Computed values

According to BLYP, chalcopyrite ZnSnAs2 (space group I-42d) has an elastic constant C33 of 70.9 GPa, an elastic constant C44 of 36.4 GPa and an elastic constant C66 of 36.3 GPa.
According to PBEsol, the (150) In₄NiSr surface (space group #63) (NM calculation) has a work function of 3.7 eV.
According to r2SCAN, NiLiNaH₄ (space group #107) has a volume of 9 Å³ per atom.
At the r2SCAN level, ScMnNi4 (space group F-43m) shows a lattice constant a of 6.735 Å, a density of 7.278 g/cm³ and a mean distance to the nearest neighbour of 2.511 Å.
According to r2SCAN, a neutral missing Si atom (site 5 of 5) in NiCo₂TiSi₅ (space group #156) (cell size N_atoms = 36) has a mean outward shift of the defect site's first shell of neighbours of -0.076 Å and a largest shift of a host atom of 0.302 Å.
According to r²SCAN with HSE06 band edges, Pd at the Sn position in rutile SnO₂ (in the growth environment that most promotes this defect) (remark: further charges may be stable) has a formation energy with Fermi level at valence band top (charge +1) of 0.41 eV, a formation energy with Fermi level at valence band top (charge 0) of 1.15 eV and a formation energy with Fermi level at valence band top (charge -1) of 4.25 eV.
At the PBEsol level, Al₂Ir₃Ti₃ (space group #160) shows a bulk modulus of 210 GPa.
At the r2SCAN level, Ag₄MgSb (space group #12) shows an elastic constant (C46) of -7.4 GPa.
According to r²SCAN+rVV10, PaRb₃Ge₂Se₆ (space group #12) has an electrons per atom (filled shells, Rb 4p) of 6.0, a band centre from the valence band top (filled shells, Rb 4p) of -11.12 eV, an electrons per atom (filled shells, Pa 6d) of 2.8, an electrons per atom (filled shells, Pa 5f) of 1.6, a band centre from the valence band top (filled shells, Pa 5f) of -1.21 eV and an electrons per atom (filled shells, Ge 4s) of 1.9.
According to HSE06, YTe (space group P63/mmc) has a sizes of the largest moments within atomic spheres (Y) of 0.24 μB.
According to r²SCAN+U, V₂CoNa₂O₇ (space group #113) has a lowest optical vibration at Γ of -55 cm⁻¹.
Measurements on Ni2TlSe2 (I4/mmm) find a Debye temperature of 175 K (single crystal, calorimetric, T^3 term of normal-state heat capacity below 4 K). At the r2SCAN level, Ni₂TlSe₂ (space group #139) (remark: metallic, and in good metals electrons carry most of the heat) shows a bulk over shear modulus of 2.32, a longitudinal sound speed of 3.08 km/s, a transverse sound speed of 1.61 km/s, a mean sound speed of 1.80 km/s, a Debye temperature of 197 K and a minimum lattice thermal conductivity of 0.47 W/(m K).
According to HISS, neutral antisite Al on the Hf sublattice in Al₂Ni₃PdHf₂ (space group #115) (cell size N_atoms = 32) has a density of states within about 0.4 eV of the Fermi level of 0.396 states/eV per atom.
At the r2SCAN level, IrCo6Ni5 (space group Cmmm) (+1.5% uniaxial strain along [001]) shows a density of states within about 0.4 eV of the Fermi level of 0.845 states/eV per atom, a spin polarisation near the Fermi level of -60.80 %, a largest spin moment on one atom of 2.025 μB, an energy relative to the unstrained cell of 1.505 meV/atom and a uniaxial stress, positive in tension of 3.005 GPa.
At the r2SCAN level, half-Heusler NiTbSb (at T = 300 K) shows a frequency below which heat is carried in 100 nm grains (50%) of 88 cm-1 and a frequency below which heat is carried in 100 nm grains (90%) of 145 cm-1.
According to r²SCAN+rVV10 with HSE06 band edges, antisite Se on the Mo sublattice in MoW₂Se₆ (space group #187) has a unpaired electrons (charge +1) of 1, a unpaired electrons (charge 0) of 0.00, a unpaired electrons (charge -1) of 1 and a unpaired electrons (charge -2) of 0.00.